Computed values

Q: What does r2SCAN+rVV10 give for (NH4)2(I2)I2 in C2/m?
A: The volume is 20.3 Å³ per atom.

Q: What does r²SCAN give for Ca2InTaO6 in P21/c?
A: The magnetic moment is 0.00 μB per atom.

Q: What does PBE0 give for RbKMgF4 in R3m?
A: The computed least direct gap is 8.50 eV, the density is 2.64 g/cm³ and the energy above competing phases is 179 meV/atom.

Task: estimate the HSE result for AlTeI in P6_3mc.
Answer: computed band gap 2.44 eV

Task: estimate the G0W0 from r2SCAN result for LiFe(PO4)F in P-1 (start: r²SCAN).
Answer: band gap by G0W0 from r2SCAN 4.14 eV, least direct gap within one spin by G0W0 from r2SCAN 4.15 eV, splitting of the conduction edge between the spins by G0W0 from r2SCAN 0.00 eV and splitting of the valence edge between the spins by G0W0 from r2SCAN 0.00 eV

As measured, YCrO4 (I41/a) has a bulk modulus of 151 GPa (powder, XRD in diamond-anvil cell).
Q: What does r2SCAN+U give for YCrO4 in I4_1/a?
A: The bulk modulus is 156 GPa.

Task: estimate the r²SCAN result for Zn4Ge3Mo3O16 in Pmc2_1.
Answer: formation energy -1.87 eV per atom

Task: estimate the rVV10 result for a nanosheet of InSbSe3 in R3m (2 layers).
Answer: cleavage energy 0.42 J/m²

Q: What does WC give for TiNbCN in P3m1?
A: The formation energy is -0.97 eV per atom.

Task: estimate the r²SCAN result for LuZn2 in Imma.
Answer: density 9.15 g/cm³, energy above competing phases -44 meV/atom, cohesive energy 2.84 eV/atom and states at Fermi level 0.44 per eV per atom

Task: estimate the GGA-PBE result for Zr4VSb3 in Cmcm.
Answer: density 7.40 g/cm³, cohesive energy 5.27 eV/atom and states at Fermi level 0.81 per eV per atom

Task: estimate the r²SCAN result for Sc3NiPt2Al3 in P-62m.
Answer: volume 16.8 Å³ per atom

Task: estimate the Stillinger-Weber (force field) result for HgZnS2 in P6_3mc.
Answer: lowest optical phonon at the zone centre (negative if imaginary) 39.14 cm⁻¹

As measured, CuMnO2 (C2/m) has a volume of 11.38 Å³/atom (diffraction).
Task: estimate the r²SCAN result for crednerite CuMnO2.
Answer: volume 11.3 Å³ per atom

Q: What does r2SCAN, of the electrons alone, at long wavelengths give for Sb2Se2S in R-3m?
A: The refractive index is 4.188 and the birefringence is 1.440.

Task: estimate the MACE-MPA-0 (machine-learned potential) result for TaNbC2 in P4/mmm (remark: without LO-TO splitting).
Answer: highest zone-center phonon 538 cm⁻¹